1. Al3AuPt2Zr3 (space group P-62m): r2SCAN meta-GGA calculated band gap with spin-orbit coupling 0.00 eV
2. AlZn3La2Ge4 (space group P-4m2): r2SCAN meta-GGA electrons per atom (filled shells, La 5d) 2.2, band centre from the Fermi level (filled shells, La 5d) -3.40 eV, electrons per atom (filled shells, La 4f) 0.2, band centre from the Fermi level (filled shells, La 4f) -1.67 eV, electrons per atom (filled shells, Zn 3d) 9.9, band centre from the Fermi level (filled shells, Zn 3d) -8.20 eV
3. orthorhombic perovskite barium titanate (100)/lead selenide (100): r2SCAN+rVV10 shortest distance across 3.33 Å
4. AlIn3As4 (space group P-43m), (110)-oriented surface, outermost layer As, subsurface 2 In, from the bulk band edges: HSE06 hybrid DFT surface electron affinity 4.32 eV
5. Bi2La4SbTe (space group P2/m): r2SCAN+rVV10 energy of formation -1.52 eV/atom
6. RhZnCa2O5 (space group Cmc2_1): HSE06 hybrid DFT calculated least direct gap 1.33 eV
7. PtCaO3 (space group Cmcm): r2SCAN with spin–orbit coupling undoped conductivity over relaxation time (a, 900 K) 0.00093 ×10¹⁸ per Ω m s, undoped conductivity over relaxation time (b, 900 K) 0.00063 ×10¹⁸ per Ω m s, undoped conductivity over relaxation time (c, 900 K) 0.00070 ×10¹⁸ per Ω m s
8. MgZrNi (space group Cmcm): r2SCAN meta-GGA elastic constant (C11) 143 GPa, elastic constant (C12) 24.3 GPa, elastic constant (C13) 75.7 GPa, elastic constant (C22) 116 GPa, elastic constant (C23) 64.0 GPa, elastic constant (C33) 128 GPa
9. Au2Ba13 (space group P-1): r2SCAN meta-GGA shear modulus 4.8 GPa, Young's modulus 12.2 GPa, Poisson ratio 0.27, density 3.94 g/cm³, hydrostatic bulk modulus 8.9 GPa, universal anisotropy index 2.9
10. La3InTe2 (space group C2/m), temperature: 300: HSE06 hybrid DFT (remark: without scattering by electrons; metallic, and in good metals electrons carry most of the heat; the lattice part leaves out scattering by electrons, so may be too high) lattice thermal conductivity in its best direction at 300 K by the Boltzmann equation in HSE06 12.41 W/(m K), mean lattice thermal conductivity with one isotope of each element at 300 K by the Boltzmann equation in HSE06 11.08 W/(m K), lattice thermal conductivity along a at 300 K by the Boltzmann equation in HSE06 11.98 W/(m K), lattice thermal conductivity along b at 300 K by the Boltzmann equation in HSE06 9.13 W/(m K), lattice thermal conductivity along c at 300 K by the Boltzmann equation in HSE06 12.06 W/(m K)
11. trivanadium tetrasulfide (space group C2/m): r2SCAN meta-GGA net moment 0.00 μB/atom
12. Ga2Si2O7 (space group P2_1/c), (010)-oriented surface, outermost layer 2 O, subsurface Ga, from the bulk band edges: HSE06 hybrid DFT surface ionization energy 9.19 eV
13. VAuI6 (space group C2/m): r2SCAN+U+rVV10 states at the Fermi level per eV per atom of its element (Au 5d) 0.39, states at the Fermi level per eV per atom of its element (V 3d) 0.40, states at the Fermi level per eV per atom of its element (I 5p) 0.43
14. strontium hydride chloride (001)/lanthanum fluorosulfide (101) heterojunction, coincidence cell 3: r2SCAN+rVV10 with HSE06 band edges valence offset (film less substrate) -0.926 eV, conduction offset (film less substrate) 1.76 eV
15. CuAl2-type NiTa2: optB86b-vdW density of states within about 0.2 eV of the Fermi level 1.020 states/eV per atom
16. Ag6InSn (space group Fm-3m): DFT (PBEsol) bulk modulus 102 GPa
17. AuPbSnBr7 (space group P1): r2SCAN meta-GGA (remark: without LO-TO splitting) top optical phonon 240 cm-1
18. Gd2SrO4 (space group Pnma): r2SCAN meta-GGA vibrational free energy (50 K) 48 meV/atom, vibrational free energy (100 K) 46 meV/atom, vibrational free energy (200 K) 33 meV/atom, vibrational free energy (298 K) 11 meV/atom, vibrational free energy (600 K) -97 meV/atom, vibrational free energy (1000 K) -297 meV/atom
19. germanium monoxide (space group Imm2), external pressure of 1 GPa: rVV10 lowest optical phonon at the zone centre (negative if imaginary) 120.2 cm⁻¹
20. Fe11VLa (space group Imm2): r2SCAN meta-GGA energy of formation 0.03 eV/atom
21. PtMo2Se6 (space group C2/m): PBEsol+DMFT largest lasting moment of a d shell in the paramagnet 0.029 μB, largest instantaneous moment of a d shell 1.735 μB, mass enhancement of the quasiparticles 1.046
22. zirconium diselenide (space group P6_3mc), nanosheet, 4L: r2SCAN+D3(BJ) cleavage energy 0.34 J/m2
23. zirconium dodecaboride (space group Fm-3m): LAK isotropic shear modulus 226 GPa, isotropic Young's modulus 517 GPa, isotropic Poisson's ratio 0.141, elastic constant C11 465 GPa, elastic constant C12 127 GPa, elastic constant C13 127 GPa; vs expt.: C11 443 GPa (low-temperature measurement), C12 129 GPa (low-temperature measurement)
24. Sr2Au2ZnSi5 (space group Amm2), +1% uniaxial strain along [100]: DFT (PBEsol) density of states within about 0.2 eV of the Fermi level 0.362 states/eV per atom, energy relative to the unstrained cell 0.379 meV/atom, uniaxial stress, positive in tension 0.688 GPa